compound & symmetry & system & method & remark & calculated band gap [eV] & experimental value \\
\hline
SnAs2O7 & P21/c & - & HSE06 & - & 4.79 & - \\
orthorhombic ZrTiTe & Pnma, #62 & - & vdW-DF-cx & - & 0.00 & - \\
rhombohedral BiAlO3 & R3c, #161 & - & r²SCAN+rVV10 & - & 3.47 & - \\
orthorhombic LaIrSb2 & Cmmm, #65 & - & HSE06 & - & 0.00 & - \\
MgZn3O4 & P-4m2 & - & HSE06 & - & 2.92 & Mg0.25Zn0.75O (alloy, wurtzite, P63mc): band gap = 3.8 eV (film, 300 K, optical absorption) \\
CsNaTiO3 & Cmcm & - & HSE06 & - & 5.24 & - \\
orthorhombic MgGeN2 & Pna21 & - & DD-r²SCANH with spin-orbit coupling & - & 4.95 & MgGeN2 (Pna21): band gap = 4.28 eV (film, optical transmittance) \\
monoclinic La3NTeSe & P21/m, #11 & - & HSE06 & - & 0.00 & - \\
monoclinic V3TeSe5 & Cm, #8 & - & HSE06+D3(BJ) & - & 0.00 & - \\
Li2TiV3O8 & R-3m & - & HSE06 & - & 0.65 & - \\
monoclinic TlNdSiS4 & P21/m, #11 & - & r²SCAN+rVV10 & 4f levels left out & 2.73 & - \\
orthorhombic Ag2CuAsSe4 & Ama2, #40 & - & LDA & - & 0.00 & - \\
LaMnInTe3 & Cmcm & - & HSE06 & - & 1.47 & - \\
GdCuO2 & R-3m & - & HSE06 & - & 3.89 & - \\
orthorhombic InAlBP3 & Pmn21, #31 & - & r²SCAN & - & 0.80 & - \\
orthorhombic Co6Mg3Al2Si & Immm, #71 & - & HSE06 & - & 0.00 & - \\
CsRu(AsO4)2 & P-3 & - & HSE06 & - & 2.32 & - \\
monoclinic C5H4O2S3 & P21/c, #14 & - & HSE06 & - & 2.57 & - \\
tetragonal La3Mg & I4/mmm, #139 & - & r²SCAN & - & 0.00 & - \\
rhombohedral TlSnF3 & R3c, #161 & - & HSE06 & - & 4.10 & - \\
tetragonal CaCo2N2 & I4/mcm, #140 & - & HSE06 & - & 0.00 & - \\
HgIn4Te3 & Pmn21 & - & HSE06 & - & 0.00 & - \\
cubic SrTiF6 & Fm-3m, #225 & constrained to the SrGeF6 lattice & LDA & - & 4.92 & - \\
γ-CsPbI3 & Pnma & - & revPBE & - & 1.93 & - \\